Simulation summary

* HfMn4As2 in P42/mnm: PBEsol+DMFT Sommerfeld parameter γ 36.477 mJ/(mol K²)
* Y4Rh4PbSi3 in I4mm: PBEsol+DMFT Sommerfeld parameter γ 17.27 mJ/(mol K²)
* CoGa2Al6(10-10) surface in P-62m, film 5.9 angstroms in thickness: PBEsol+DMFT Sommerfeld parameter γ 12.456 mJ/(mol K²)
* CoRh6Ni in I4/mmm: PBEsol+DMFT Sommerfeld parameter γ 59.312 mJ/(mol K²)
* RuIrCo in P3m1, at 4 GPa: PBEsol+DMFT Sommerfeld parameter γ 18.603 mJ/(mol K²)
* Fe2CoB2 in P4/mbm: PBEsol+DMFT Sommerfeld parameter γ 55.90 mJ/(mol K²)
* Ti3Fe2Zn in P4/mmm: PBEsol+DMFT Sommerfeld parameter γ 7.182 mJ/(mol K²)
* ZrCoGe in P63/mmc: PBEsol+DMFT Sommerfeld parameter γ 6.870 mJ/(mol K²)
* Sc3Ru2Al in P4/mmm, (110) surface, 4.6 Å film: PBEsol+DMFT Sommerfeld parameter γ 9.312 mJ/(mol K²)
* Pt2Co3 in R-3m: PBEsol+DMFT Sommerfeld parameter γ 92.20 mJ/(mol K²)
* ordered CrSb0.25P1.75 in P1, 5 GPa: PBEsol+DMFT Sommerfeld parameter γ 3.306 mJ/(mol K²)
* rutile ruthenium dioxide (RuO2): PBEsol+DMFT Sommerfeld parameter γ 14.076 mJ/(mol K²) [experiment: Sommerfeld coefficient 5.13 mJ/(mol K²) (from 1.1 to 10 K, from the heat capacity, on a single crystal)]
* ordered Sc3Zr0.5Ti0.5O in Cm, in the unit cell of Sc6HfZrO2: PBEsol+DMFT Sommerfeld parameter γ 17.935 mJ/(mol K²)
* IrCo3 in P-6m2: PBEsol+DMFT Sommerfeld parameter γ 47.40 mJ/(mol K²)
* TaTi3Mn8Al4 in Pm-3m: PBEsol+DMFT Sommerfeld parameter γ 176.5 mJ/(mol K²)
* Ti3NiS6 in R-3, ε_[1-100] = +3%, uniaxial: PBEsol+DMFT Sommerfeld parameter γ 13.03 mJ/(mol K²) [experiment: unstrained Ni0.3333TiS2 (alloy): Sommerfeld coefficient 10 mJ/(mol K²)]
* Ti5WRu4 in P4/mmm, 4 GPa: PBEsol+DMFT Sommerfeld parameter γ 12.88 mJ/(mol K²)
* B20 chromium monogermanide (CrGe), 9 GPa: PBEsol+DMFT Sommerfeld parameter γ 10.966 mJ/(mol K²)
* Zr4Ir2Co in R-3m, (0001) in-plane biaxial strain of +1%: PBEsol+DMFT Sommerfeld parameter γ 24.731 mJ/(mol K²)
* Ti2AlC MAX phase in P63/mmc, ε_[1-100] = -3%, uniaxial: PBEsol+DMFT Sommerfeld parameter γ 3.420 mJ/(mol K²) [experiment: unstrained Ti2AlC (MAX phase, P63/mmc): Sommerfeld coefficient 4.6 mJ/(mol K²) (low-temperature heat capacity)]
* TaRu5 in P-62m: PBEsol+DMFT Sommerfeld parameter γ 18.384 mJ/(mol K²)
* Ir2CoGe4(001) surface in C2/m, film 11.1 angstroms in thickness: PBEsol+DMFT (remark: doubtful: the k-mesh, or the interpolation on it, may be too coarse) Sommerfeld parameter γ 10.920 mJ/(mol K²)
* ZrTiTa2Ge2 in I4mm: PBEsol+DMFT Sommerfeld parameter γ 7.440 mJ/(mol K²)
* VZrCrRu in P4mm, in the unit cell of TaZrCrRu: PBEsol+DMFT Sommerfeld parameter γ 15.384 mJ/(mol K²)